Volume: calculated and measured

Cs2O2 (Immm). Measurements give 26.11 Å³/atom (diffraction). Calculations give 27.63 Å³/atom with DFT-PBE, 23.87 Å³/atom with DFT (LDA) and 26.75 Å³/atom with hybrid DFT (HSE06).

C6H7N3OS (P21/c). Experiment gives 10.88 Å³/atom (293 K, diffraction). Calculations give 10.3 Å³/atom with r2SCAN+D3(BJ), 9.632 Å³/atom with DFT (LDA) and 10.09 Å³/atom with PET-OMAD-S+D3(BJ) (machine-learned potential).

ScNiB4 (Pbam). Experiment gives 8.84 Å³/atom (diffraction). Calculations give 8.79 Å³/atom with DFT-PBE and 8.72 Å³/atom with DFT (r2SCAN).

SbBrF8 (Pcca). In the lab it is 16.10 Å³/atom (diffraction). Calculations give 14.89 Å³/atom with r2SCAN+rVV10.

IrCuB (Fdd2). In the lab it is 11.74 Å³/atom (diffraction). Calculations give 11.69 Å³/atom with DFT (r2SCAN), 11.49 Å³/atom with DFT-PBEsol and 11.91 Å³/atom with DFT-PBE.

CsZn4P3 (P4/mmm). Experiment gives 21.56 Å³/atom (200 K, diffraction). Calculations give 21.44 Å³/atom with DFT (r2SCAN), 20.69 Å³/atom with DFT-PBEsol and 22.02 Å³/atom with DFT-PBE.

Na7Al3O8 (P-1). Experiment gives 12.83 Å³/atom (diffraction). Calculations give 12.72 Å³/atom with DFT (r2SCAN) and 12.58 Å³/atom with r2SCAN+rVV10.

Li2CdGeO4 (Pmn21). Measurements give 11.65 Å³/atom (diffraction). Calculations give 11.64 Å³/atom with DFT-PBEsol, 11.6 Å³/atom with DFT (r2SCAN) and 12.12 Å³/atom with DFT-PBE.

LiBa2Cu3O6 (Fmmm). Measurements give 14.09 Å³/atom (diffraction). Calculations give 13.79 Å³/atom with DFT (r2SCAN).

FePS3 (C2/m). Measurements give 19.73 Å³/atom (diffraction) and 19.57 Å³/atom (diffraction). Calculations give 22.42 Å³/atom with DFT-PBE, 20.32 Å³/atom with DFT (r2SCAN) and 22.46 Å³/atom with PBE0.

thiospinel CuTi2S4. Measurements give 17.89 Å³/atom (293 K, diffraction). Calculations give 17.27 Å³/atom with DFT-PBEsol, 17.96 Å³/atom with DFT-PBE and 17.76 Å³/atom with DFT (r2SCAN).

O3-type NaCrS2 (R-3m). In the lab it is 17.77 Å³/atom (300 K, diffraction). Calculations give 18.07 Å³/atom with DFT-PBE, 16.73 Å³/atom with DFT (LDA) and 17.37 Å³/atom with DFT-PBEsol.